{"compound": "rhombohedral yttrium sesquitelluride", "space_group": "R-3m, #166", "system": "Mg dopant on an Y site, in the growth that favours it most", "method": "r2SCAN+rVV10 with HSE06 band edges", "formation energy with Fermi level at valence band top (charge +1) [eV]": 1.94, "formation energy with Fermi level at valence band top (charge 0) [eV]": 1.40, "formation energy with Fermi level at valence band top (charge -1) [eV]": 1.45}
{"compound": "orthorhombic CaPt₅Sb₂", "space_group": "Immm, #71", "method": "r2SCAN meta-GGA", "states at the Fermi level [per eV per atom]": 0.74}
{"compound": "tetragonal AlGaSb₂", "space_group": "P-4m2, #115", "system": "n-type carriers", "method": "HSE06+SOC", "highest power factor over relaxation time (300 K) [×10¹⁰ W/(m K² s)]": 8.2, "highest power factor over relaxation time (600 K) [×10¹⁰ W/(m K² s)]": 31, "highest power factor over relaxation time (900 K) [×10¹⁰ W/(m K² s)]": 68}
{"compound": "orthorhombic CsSe₃YZn", "space_group": "Cmcm, #63", "method": "HSE06 hybrid DFT", "electronic permittivity": 4.89, "refractive index": 2.21, "birefringence": 0.280, "reflectance below the gap": 0.142, "electronic polarisability [Å³ per formula unit]": 24.0}
{"compound": "monoclinic F₉O₃V₄", "space_group": "C2, #5", "method": "HSE06 hybrid DFT", "theoretical least direct gap [eV]": 2.03}
{"compound": "a-SiO₂ covered by Re", "method": "r2SCAN meta-GGA", "remark": "a learned potential made the glass", "effective work function [eV]": 4.22, "work function of the parted electrode [eV]": 4.46, "unrelaxed work of separation [J/m²]": 1.18}
{"compound": "trigonal AcO₆ScTe", "space_group": "P312, #149", "method": "r2SCAN meta-GGA", "lowest optical phonon at the zone centre (negative if imaginary) [cm⁻¹]": 94.02}
{"compound": "tetragonal Au₂BrI", "space_group": "P4₂cm, #101", "method": "HSE06+D3(BJ)", "remark": "doubtful: it relaxed to a cell whose proportions differ from the given one's by over 8%", "volume [Å³ per atom]": 29}
{"compound": "rhombohedral Ag₃Ca₄Sn", "space_group": "R-3m, #166", "method": "r2SCAN meta-GGA", "states at Fermi level with spin-orbit coupling [per eV per atom]": 0.44}
{"compound": "hexagonal HI₂Nd", "space_group": "P6₃/mmc, #194", "system": "+2.25% shear strain between [11-20] and [0001]", "method": "rVV10", "largest spin moment on one atom [μB]": 2.897, "shear stress [GPa]": 0.177}
{"compound": "BaPtAs", "space_group": "P213", "method": "r2SCAN+rVV10", "colour CIELAB (L*)": 70, "colour CIELAB (a*)": 0.00, "colour CIELAB (b*)": 1, "colour CIELAB (C*)": 1}
{"compound": "monoclinic BiLu₃O₆Sb₂", "space_group": "C2/m, #12", "method": "r2SCAN meta-GGA", "density [g/cm³]": 8.726, "mean distance to the nearest neighbour [Å]": 2.249, "lattice constant c [Å]": 7.036, "β of the conventional cell [°]": 106.0, "mean distance from Bi to its 2 nearest neighbours [Å]": 2.355, "mean distance from Sb to its 2 nearest neighbours [Å]": 2.302}
{"compound": "rhombohedral Cd₃Hg₂STe₄", "space_group": "R3m, #160", "method": "r2SCAN meta-GGA", "bulk modulus [GPa]": 43}
{"compound": "hexagonal palladium monotelluride", "system": "+2.4% uniaxial strain along [1-100]", "method": "DFT (PBEsol)", "volume [Å³ per atom]": 21, "expt.": "unstrained PdTe (P63/mmc): volume 21.17 Å³/atom (diffraction)"}
{"compound": "tetragonal GePt₃Sn₄Sr₂", "space_group": "P-4m2, #115", "method": "r2SCAN meta-GGA", "resistivity times mean free path along worst axis [×10⁻¹⁶ Ω m²]": 49.2}
{"compound": "chalcopyrite magnesium germanium phosphide", "system": "+1.5% shear strain between [100] and [001]", "method": "MS1", "energy relative to the unstrained cell [meV/atom]": 0.840, "shear stress [GPa]": 0.838}
{"compound": "rhombohedral sodium hexafluorobismuthate", "space_group": "R-3, #148", "method": "r2SCAN meta-GGA", "shear modulus [GPa]": 9.3, "Young's modulus [GPa]": 21.8, "Poisson ratio": 0.18, "density [g/cm³]": 4.59, "hydrostatic bulk modulus [GPa]": 10.0, "universal anisotropy index": 5.0}
{"compound": "MoRuSi", "space_group": "Pnma", "method": "r2SCAN meta-GGA", "volume [Å³ per atom]": 14}
{"compound": "B1 table salt", "system": "+2.4% biaxial strain in the (110) plane", "method": "DFT-LDA", "theoretical band gap [eV]": 5.0, "expt.": "unstrained NaCl (NaCl structure, Fm-3m): band gap 8.5 eV (approximate value)"}
{"compound": "orthorhombic AsLaTe", "space_group": "Pnma, #62", "method": "r2SCAN+rVV10", "hole mass (along a) [m_e]": 0.27, "hole mass (along b) [m_e]": 0.34, "hole mass (along c) [m_e]": 1.4}
{"compound": "hexagonal AsPdSc", "space_group": "P-62m, #189", "method": "r2SCAN meta-GGA", "reflectance (450 nm) [%]": 43, "reflectance (550 nm) [%]": 51, "reflectance (633 nm) [%]": 46, "reflectance (650 nm) [%]": 46}
{"compound": "tetragonal AsGe₃Pt₄Sr₂", "space_group": "P-4m2, #115", "method": "r2SCAN meta-GGA", "plasma frequency [eV]": 4.54, "rms Fermi velocity [×10⁵ m/s]": 6.12, "resistivity times mean free path [×10⁻¹⁶ Ω m²]": 15.3, "lowest plasma frequency [eV]": 2.50, "highest plasma frequency [eV]": 5.28, "resistivity times mean free path along best axis [×10⁻¹⁶ Ω m²]": 11.0}
{"compound": "tetragonal AgInS₄Zn₂", "space_group": "I-42m, #121", "system": "(101) surface, terminated by a half-occupied layer of Ag, with S beneath, from the bulk band edges", "method": "HSE06 hybrid DFT", "surface ionization energy [eV]": 6.5}
{"compound": "monoclinic As₂CdF₁₃H", "space_group": "P2₁/c, #14", "method": "r2SCAN shifted to the HSE06 gap", "refractive index at 589 nm (at 39° from c)": 1.42, "refractive index at 589 nm (along b)": 1.42, "refractive index at 589 nm (at 25° from a)": 1.44}
{"compound": "β-Ga2O3", "space_group": "C2/m", "system": "O vacancy, site 4i at 0.16 0 0.61", "method": "DD-RSH-CAM", "remark": "further charges may be stable", "transition level above valence band (+2/0) [eV]": 4.14, "transition level below conduction band (+2/0) [eV]": 1.59}
{"compound": "cubic CaCl₆K₂V", "space_group": "Fm-3m, #225", "method": "HSE06 hybrid DFT", "sizes of the largest moments within atomic spheres (V) [μB]": 2.48}
{"compound": "tetragonal Pb₂Rh", "space_group": "I4/mcm, #140", "method": "r2SCAN meta-GGA", "states at the Fermi level per eV per atom of its element (Rh 4d)": 0.64, "states at the Fermi level per eV per atom of its element (Pb 6s)": 0.080, "states at the Fermi level per eV per atom of its element (Pb 6p)": 0.30}
{"compound": "Y5Ag", "space_group": "P4/mmm", "system": "(101) surface, 13.6 Å film", "method": "HISS", "work function [eV]": 3.0}
{"compound": "tetragonal Rh₄RuTa₅", "space_group": "P4/mmm, #123", "method": "r2SCAN meta-GGA", "bulk modulus [GPa]": 257}
{"compound": "monoclinic Ba₂Sb₂Se₅", "space_group": "P2₁/c, #14", "method": "MACE-MPA-0 (machine-learned potential)", "formation energy [eV per atom]": -1.0}
{"compound": "tetragonal Ba₂C₃FLi", "space_group": "P4/mbm, #127", "system": "(111) surface", "method": "r2SCAN meta-GGA", "surface energy [J/m²]": 0.6}
{"compound": "orthorhombic silver hexaselenohypodiphosphate", "space_group": "P2₁2₁2₁, #19", "system": "S dopant on a Se site, site 4a at 0.24 0.2 0.79", "method": "HSE06 hybrid DFT", "transition level above valence band (0/-2) [eV]": 1.83, "transition level below conduction band (0/-2) [eV]": 0.05}